First-principles data

Task: estimate the r2SCAN result for HfRh4In3 (I4/mmm, tetragonal).
Answer: shear modulus 73.6 GPa, Young's modulus 194 GPa, Poisson ratio 0.32, density 11.7 g/cm³, hydrostatic bulk modulus 178 GPa and universal anisotropy index 0.75

Task: estimate the r2SCAN result for a (101)-oriented surface of RbHf2N3 (I4/mmm, tetragonal).
Answer: surface energy 1.18 J/m2

Q: What does rev-vdW-DF2 give for ordered In0.25Al0.75N (Pm, monoclinic) (+3% biaxial strain in the (001) plane)?
A: The calculated band gap is 1.99 eV.

Q: What does PBEsol0 give for Al4PAs2Sb (I-4)?
A: The calculated smallest direct gap is 2.291 eV.

Q: What does r2SCAN give for TaCr2 (Fd-3m)?
A: The formation energy is 0.06 eV/atom.
Experiment gives TaCr2 (Fd-3m) a formation enthalpy of -27 kJ/mol (at 298 K, from earlier thermochemical measurements).

Task: estimate the r2SCAN result for CsYSTe (R3m, rhombohedral).
Answer: volume 34.1 Å³/atom

Task: estimate the r2SCAN+rVV10 with HSE06 band edges result for N on Se's site in BaAg2GeSe4 (I222).
Answer: transition level above valence band (0/-1) 0.04 eV and transition level below conduction band (0/-1) 0.89 eV

Q: What does r2SCAN+rVV10 give for Ru(0001) on CaSnO3(001) (orthorhombic perovskite structure)?
A: The spacing is 1.36 Å.

Task: estimate the r2SCAN result for GaSiO3 (P-31m, trigonal).
Answer: lowest optical phonon at the zone centre (negative if imaginary) 190.2 cm⁻¹, mean lattice thermal conductivity at 300 K 44.34 W/(m K), lattice thermal conductivity across the c axis at 300 K 50.86 W/(m K), lattice thermal conductivity along the c axis at 300 K 31.32 W/(m K) and mean lattice thermal conductivity at 300 K with a single isotope of each element 44.97 W/(m K)

Task: estimate the r2SCAN result for Sc4Pd2Cu3 (C2/m, monoclinic).
Answer: states at the Fermi level 0.55 per eV per atom

Task: estimate the r2SCAN result for Ca3Y4S8 (C2/m, monoclinic).
Answer: bulk modulus 68 GPa

Task: estimate the r2SCAN result for MnFePt6 (P4/mmm, tetragonal).
Answer: log moment slope with log volume 0.43 and hydrostatic bulk modulus 238 GPa

Task: estimate the r2SCAN result for NaCd2AlO4 (I-42m).
Answer: electron mass (in the ab plane) 0.31 m_e and electron mass (along c) 0.30 m_e

Q: What does r2SCAN give for Sc4Cu3Ag (P4/mmm, tetragonal)?
A: The states at the Fermi level per eV per atom of its element (Sc 3d) is 0.79, the states at the Fermi level per eV per atom of its element (Cu 3d) is 0.11 and the states at the Fermi level per eV per atom of its element (Ag 4d) is 0.055.

Q: What does r2SCAN+rVV10 give for I41/amd YSi2(001) on P4/nmm TmOI(001) (remark: this method failed a lab check: work of separation)?
A: The work of separation is 0.341 J/m².

Task: estimate the r2SCAN+rVV10 result for amorphous GeSe (atomic ratio Ge:Se = 12:88) (remark: a learned potential made the glass; its conductivities tend to be high).
Answer: Cahill-Pohl minimum thermal conductivity at 300 K 0.22 W/(m K), Cahill-Pohl minimum thermal conductivity at high temperature 0.23 W/(m K), longitudinal speed of sound 1.97 km/s and transverse speed of sound 1.02 km/s

Task: estimate the r2SCAN result for a (100)-oriented surface of ScZrN2 (P4/mmm, tetragonal) (terminated by a half layer of ZrN, with ScN beneath).
Answer: tensile surface stress averaged over directions 1.2 N/m

Task: estimate the r2SCAN+rVV10 result for cubic InAs(110)/cubic ZnS(110).
Answer: work of separation 0.38 J/m², shortest distance across 2.33 Å and interface dipole -0.21 eV

Q: What does r2SCAN give for Zr6C5 (C2/c, monoclinic)?
A: The electrons per atom (filled shells, Zr 4d) is 2.8, the electrons per atom (filled shells, C 2p) is 3.3 and the band centre from the Fermi level (filled shells, C 2p) is -2.84 eV.

Task: estimate the r2SCAN result for Sr2Zn3Ga4Sn (P-4m2, tetragonal).
Answer: mean Bader charge (Sr) 1.37 e, mean Bader charge (Zn) -0.27 e, mean Bader charge (Ga) -0.41 e and mean Bader charge (Sn) -0.28 e

Task: estimate the r2SCAN+rVV10 shifted to the HSE06 gap result for BaAgInTe3 (P21/m).
Answer: calculated onset above band gap 0.25 eV, onset of direct absorption at 10 per μm 2.24 eV, direct absorption at 589 nm 5.7 per μm and efficiency of an ideal solar cell 0.5 μm thick by direct absorption 25.5 %

Task: estimate the r2SCAN result for CuIn3Sb2Te2 (P-4m2).
Answer: formation energy -0.30 eV/atom

Task: estimate the r2SCAN+rVV10 result for cubic LaZn(111)/rhombohedral KPrTe2(0001).
Answer: shortest distance across 3.20 Å and interface dipole 1.65 eV

Q: What does r2SCAN+rVV10 give for BaSiAs2 (I-42d)?
A: The energy above hull is 23 meV/atom, the cohesive energy is 4.09 eV/atom and the density is 4.90 g/cm³.

Task: estimate the r2SCAN result for AuCu3-type UGe3.
Answer: interband ε2 (3 eV) 18 and interband ε2 (5 eV) 11

Task: estimate the HSE06+BSE result for Li3CrH6 (C2/m).
Answer: binding energy of the lowest direct exciton 1.738 eV and energy of the lowest bright exciton 3.162 eV

Task: estimate the r2SCAN result for Hf5Co4Ru (P4/mmm).
Answer: magnetisation 0.29 T and spin polarisation at Fermi level 59 %

Task: estimate the r2SCAN result for CaIn3Sn2 (Cmmm, orthorhombic).
Answer: resistivity times mean free path along worst axis 13.6 ×10⁻¹⁶ Ω m²

Task: estimate the r2SCAN result for a (172)-oriented surface of Sn2IF3 (Cmcm, orthorhombic) (terminated by Sn0.5I0.5 (out of Sn2IF3), with Sn1.5I0.5F3 (out of Sn2IF3) and Sn2IF3 beneath).
Answer: outer atoms move out from slab middle (Sn) -0.07 Å and outer atoms move out from slab middle (I) 0.06 Å

Task: estimate the r2SCAN+U result for V2O3 (P1, triclinic).
Answer: largest spin moment within a sphere 1.48 μB
As measured, V2O3 (monoclinic) has an ordered moment of 1.2 μB (for V, low-temperature phase).

Q: What does r2SCAN give for Ti3Mo2Pt (Cmmm)?
A: The states at the Fermi level per eV per atom of its element (Ti 3d) is 0.63, the states at the Fermi level per eV per atom of its element (Mo 4d) is 0.79 and the states at the Fermi level per eV per atom of its element (Pt 5d) is 0.23.

Task: estimate the r2SCAN+rVV10 result for tetragonal K2SnCl6 (P4/mnc, tetragonal).
Answer: distance to the next valence band 0.00 eV